Calculated properties

1. K9Cs3O4I4 [P4/mmm, #123]: r2SCAN+rVV10 density ρ 3.45 g/cm3, E_coh 2.81 eV per atom
2. CePtSi [P63/mmc]: r2SCAN meta-GGA density ρ 9.47 g/cm3, E_compound − E_competing phases 16 meV per atom, E_coh 5.96 eV per atom, DOS at EF 1.18 per eV per atom
3. CrLaSe3 [Pnma, #62]: r2SCAN meta-GGA density ρ 6.02 g/cm3, E_compound − E_competing phases 41 meV per atom, E_coh 4.56 eV per atom
4. NiLaSi3 [I4mm, #107]: r2SCAN meta-GGA density ρ 5.52 g/cm3, E_compound − E_competing phases 1 meV per atom, E_coh 5.18 eV per atom, DOS at EF 0.21 per eV per atom
5. Al2BeS4 [I-4, #82]: r2SCAN meta-GGA density ρ 2.37 g/cm3, E_compound − E_competing phases 8 meV per atom, E_coh 4.50 eV per atom
6. IrSrBaK [P3m1, #156]: r2SCAN meta-GGA density ρ 3.94 g/cm3, E_coh 3.02 eV per atom, DOS at EF 0.63 per eV per atom
7. Cd2As3I [C2/c, #15]: r2SCAN meta-GGA density ρ 5.86 g/cm3, E_compound − E_competing phases -11 meV per atom, E_coh 2.31 eV per atom
8. Ba2(OH)4·3H2O [Pm, #6]: r2SCAN+rVV10 density ρ 3.37 g/cm3, E_compound − E_competing phases 44 meV per atom, E_coh 4.04 eV per atom
9. FeSr2SbO6 [Fm-3m, #225]: r2SCAN+rVV10 density ρ 6.02 g/cm3, E_coh 5.32 eV per atom
10. Nb4NiP [P4/mcc]: DFT (PBE) density ρ 8.11 g/cm3, E_compound − E_competing phases 55 meV per atom, E_coh 6.50 eV per atom, DOS at EF 0.81 per eV per atom
11. AlZn2Ti2Li [P4/mmm, #123]: DFT (PBEsol) density ρ 4.88 g/cm3, DOS at EF 0.62 per eV per atom
12. PdRaF6 [R-3, #148]: r2SCAN meta-GGA density ρ 6.24 g/cm3, E_compound − E_competing phases -221 meV per atom, E_coh 3.95 eV per atom
13. Cs2AuICl6 [C2/m]: r2SCAN+rVV10 density ρ 3.96 g/cm3, E_coh 2.75 eV per atom
14. Na2Tl [P-3m1]: r2SCAN meta-GGA density ρ 4.95 g/cm3, E_compound − E_competing phases 33 meV per atom, E_coh 1.52 eV per atom, DOS at EF 0.31 per eV per atom
15. Au2PdMn [I4/mmm, #139]: DFT (PBE) density ρ 14.05 g/cm3, E_compound − E_competing phases -19 meV per atom, E_coh 3.60 eV per atom, DOS at EF 0.34 per eV per atom
16. IrNb [Pmma, #51]: r2SCAN meta-GGA density ρ 14.93 g/cm3, E_compound − E_competing phases 8 meV per atom, E_coh 7.36 eV per atom, DOS at EF 0.76 per eV per atom; vs experiment: IrNb (L1_0, P4/mmm): density = 15.2 g/cm³
17. Bi2LuO4I [P4/mmm, #123]: DFT (PBEsol) density ρ 9.178 g/cm3, average nearest-neighbor distance 2.415 angstrom, a-axis length 3.868 angstrom, length of lattice vector c 9.481 angstrom, average distance from the I site to its 20 nearest neighbors 3.768 angstrom; vs experiment: a = 3.872, c = 9.546 Å (diffraction)
18. SrTa2N4 [P2/c]: r2SCAN+rVV10 density ρ 8.21 g/cm3, E_compound − E_competing phases 11 meV per atom, E_coh 6.77 eV per atom
19. CsN3 [C2/m, #12]: r2SCAN meta-GGA density ρ 3.41 g/cm3, E_compound − E_competing phases 12 meV per atom, E_coh 3.94 eV per atom; vs experiment: CsN3 (I4/mcm): density = 3.5 g/cm³ (approximate)
20. C5H2NBrCl4 [P1]: r2SCAN+D4 density ρ 2.04 g/cm3, E_compound − E_competing phases 222 meV per atom
21. K2CuMoF6 [P-3m1]: r2SCAN+U density ρ 3.68 g/cm3, E_compound − E_competing phases 178 meV per atom
22. AgZr2 [I4/mmm, #139]: r2SCAN meta-GGA density ρ 7.55 g/cm3, E_compound − E_competing phases -16 meV per atom, E_coh 4.85 eV per atom, DOS at EF 0.52 per eV per atom
23. Cs2H2S [Amm2, #38]: r2SCAN meta-GGA density ρ 3.46 g/cm3, E_compound − E_competing phases 98 meV per atom, E_coh 2.44 eV per atom
24. antiperovskite Lu3InN [Pm-3m]: r2SCAN meta-GGA density ρ 10.75 g/cm3, E_compound − E_competing phases -67 meV per atom, E_coh 5.18 eV per atom, DOS at EF 0.37 per eV per atom
25. IrNiCa2O6 [P21/c, #14]: r2SCAN meta-GGA density ρ 6.31 g/cm3, E_coh 5.25 eV per atom
26. Na3As-type Rb3Sb: r2SCAN+rVV10 density ρ 3.28 g/cm3, E_compound − E_competing phases -52 meV per atom, E_coh 1.84 eV per atom; vs experiment: Rb3Sb (cubic): density = 3.64 g/cm³ (X-ray density)
27. Fe4HfSi2 [Pnnm, #58]: r2SCAN meta-GGA density ρ 8.37 g/cm3, E_coh 5.28 eV per atom, DOS at EF 0.42 per eV per atom
28. KMnBi [P4/nmm]: r2SCAN+rVV10 density ρ 5.48 g/cm3, E_compound − E_competing phases -77 meV per atom, E_coh 2.71 eV per atom
29. CoO(OH) [Pmn21]: r2SCAN+rVV10 density ρ 5.65 g/cm3, E_coh 4.54 eV per atom; vs experiment: CoO(OH) (R-3m): density = 4.72 g/cm³
30. Rh2Si [Pnma, #62]: r2SCAN meta-GGA density ρ 9.86 g/cm3, E_compound − E_competing phases -33 meV per atom, E_coh 5.93 eV per atom, DOS at EF 0.75 per eV per atom; vs experiment: density = 9.9 g/cm³ (α-Co2Si type)
31. CoBaSiO4 [P63, #173]: r2SCAN+U density ρ 4.53 g/cm3, E_compound − E_competing phases 8 meV per atom
32. Lu2W3O12 [R32]: r2SCAN meta-GGA density ρ 5.14 g/cm3, E_compound − E_competing phases 164 meV per atom, E_coh 6.59 eV per atom